| compound | symmetry | case | theory | remark | volume [Å³/atom] | lab value |
|---|---|---|---|---|---|---|
| Sc<sub>6</sub>Mg<sub>5</sub>Tl | No. 65 | - | r2SCAN | - | 23.0 | - |
| LiScIn<sub>2</sub>Br<sub>6</sub> | No. 14 | - | r²SCAN+rVV10 | - | 28.6 | - |
| SnSi23 | Pm-3n | - | r2SCAN | - | 22.1 | - |
| Co6IrPt | P4/mmm | - | PBEsol | - | 11.5 | - |
| VTiCN | No. 160 | - | GFN1-xTB (tight binding) | - | 8.7 | - |
| cubic BaZrO<sub>3</sub> | No. 221 | - | r2SCAN | - | 14.9 | volume 14.73 Å³/atom (diffraction) |
| YPd4Zn2Al | R-3m | - | r2SCAN | - | 16.0 | - |
| NbPt | No. 123 | - | PBEsol | - | 15.8 | - |
| CuCd(SeO<sub>3</sub>)<sub>2</sub> | No. 14 | - | r2SCAN | - | 14.3 | volume 14.13 Å³/atom (293 K, diffraction) |
| LiFeC<sub>2</sub>O<sub>6</sub> | No. 148 | - | r2SCAN | not the ground state | 9.2 | - |
| Cs<sub>2</sub>GaCrF<sub>6</sub> | No. 225 | - | r²SCAN+U | - | 17.9 | - |
| MgCd<sub>2</sub>Zn<sub>3</sub>Te<sub>6</sub> | No. 25 | - | HSE06 | - | 31.8 | - |
| Mg2CuAu4 | I4/mmm | - | r²SCAN+rVV10 | - | 17.4 | - |
| CuCo<sub>0.5</sub>Ti<sub>1.5</sub>S<sub>4</sub> | No. 227 | disordered solid solution | r2SCAN | - | 17.2 | - |
| Sc<sub>3</sub>HfP<sub>4</sub> | No. 65 | - | r2SCAN | - | 18.5 | - |
| AgCuBr<sub>6</sub> | No. 2 | - | r²SCAN+rVV10 | - | 30.1 | - |